Calculated properties

r²SCAN with HSE06 band edges predicts that Ta on Zr's site in HfZrO4 (Cmmm) (remark: further charges may be stable) has an unpaired-spin count for q = +1 of 0.00 and an unpaired-spin count for q = 0 of 1.

r2SCAN gives B2SO6 (P21/c) an atomic volume of 11.3 Å^3/atom.

r2SCAN predicts that monoclinic Pu2MnLi3S6 (C2/m) has a DOS at the Fermi level (SOC included) of 0.55 per eV per atom.

r²SCAN+rVV10 predicts that Co2FeAl(100) on a cubic C(100) substrate has a minimum distance across the interface d_min of 1.85 Å.

r2SCAN gives Ca4EuO(BO3)3 (Cm) an electron effective mass along c of 15 m0.

r2SCAN gives cubic Ag16Ca6N (100) (Im-3m) (terminated by half a layer of Ca2Ag4, with 4 Ag beneath) a work function of 3.40 eV.

HSE06 predicts that Cs2Zn2F7 (Cmmm) has a calculated band gap of 0.00 eV.

r2SCAN predicts that delafossite ScAgO2 has a gravimetric heat capacity at constant volume (298 K) of 0.433 J/g·K.

r²SCAN+rVV10 gives Cu3Al(001) on a TiTe2(0001) substrate, coincidence cell 2 an ideal work of separation (W_sep) of 0.841 J m-2, a minimum distance across the interface d_min of 2.51 Å and a contact potential difference Φ(Cu3Al) − Φ(TiTe2) of -0.198 eV.

r²SCAN with HSE06 band edges gives the In self-interstitial (In_i) in monoclinic In2BaO4 (P21/m) (remark: further charges may be stable) an emission linewidth at room temperature for hole capture by the +1 charge state of 0.57 eV.

HSE06 gives a statistically disordered mixed crystal of CuB0.875In0.125S2 (I-42d) a calculated SOC-corrected band gap of 2.76 eV.

r2SCAN predicts that monoclinic Zn11FeLa (C2/m) has a net magnetization of 0.00 μB/atom.

PBEsol predicts that orthorhombic Rh2MnLa2 (Immm) has a net magnetization of 0.68 μB/atom.

r²SCAN+U gives monoclinic CrMn2Tl3F9 (C2/m) a hole mass 3° off the c-axis of 25 m0.

r²SCAN with HSE06 band edges gives a S-on-Zn antisite (S_Zn) in tetragonal ZnHgS2 (P-4m2) a (-1/-2) charge transition level above the VBM of 1.45 eV and a (-1/-2) charge transition level below the CBM of 0.09 eV.

HSE06 predicts that triclinic PtB2S4O16 (P-1) has a calculated monolayer bandgap E_g of 4.73 eV.

Experimentally, Ba2GeP2 (P21/c) has a = 8.553, b = 9.515, c = 7.481 Å (on the paper's own axes). r2SCAN predicts that monoclinic Ba2GeP2 (P21/c) has an a-axis length of 8.613 Å, a cell length b of 9.592 Å, a c-axis length of 7.536 Å, a density ρ of 4.544 g/cm3, an average nearest-neighbor distance ⟨d_NN⟩ of 2.663 Å and a lattice parameter β (conventional cell) of 106.1 °.

r2SCAN predicts that orthorhombic AlAu8Mg2 (Immm) has an average Bader charge of Mg of 1.65 e, an average Bader charge of Au of -0.67 e and an average Bader charge of Al of 2.05 e.

r²SCAN+rVV10 with HSE06 band edges predicts that a Te vacancy (V_Te) in tetradymite-type Bi2TeSe2 has a (+2/0) charge transition level above the VBM of 0.76 eV and a (+2/0) charge transition level below the CBM of 0.43 eV.

r²SCAN with HSE06 band edges predicts that a Mg-on-Al substitution (Mg_Al) in orthorhombic Al4BaO7 (Pnma) (site 8d at 0.16 0.0 0.8) (remark: further charges may be stable) has a (0/-1) charge transition level above the VBM of 1.86 eV and a (0/-1) charge transition level below the CBM of 4.17 eV.

r2SCAN predicts that tetragonal AuSrF4 (I4/mcm) has a principal component of the electric field gradient at the strontium site of 4.10 ×10²¹ V/m², a Sr quadrupolar asymmetry parameter η_Q of 0.00, a Sr quadrupolar coupling magnitude of 30.2 MHz, a position of the highest-frequency peak in the strontium NQR spectrum of 5.04 MHz, a principal component of the electric field gradient at the fluorine site of 11.4 ×10²¹ V/m² and a F quadrupolar asymmetry parameter η_Q of 0.18.

r2SCAN predicts that La5YS6 (C2/m) has an intensity reflection coefficient at 450 nm of 25 %, an intensity reflection coefficient at 550 nm of 28 %, an intensity reflection coefficient at 633 nm of 64 % and an intensity reflection coefficient at 650 nm of 68 %.

r2SCAN predicts that monoclinic AgLaSrSe3 (C2/m) has a mean Se–neighbor distance (2 nearest neighbors) of 2.876 Å.

HISS predicts that orthorhombic TaSc10Ge5 (Amm2) (far pair) has a near-Fermi-level density of states (DOS, window half-width ≈ 0.4 eV) of 0.497 states/eV per atom.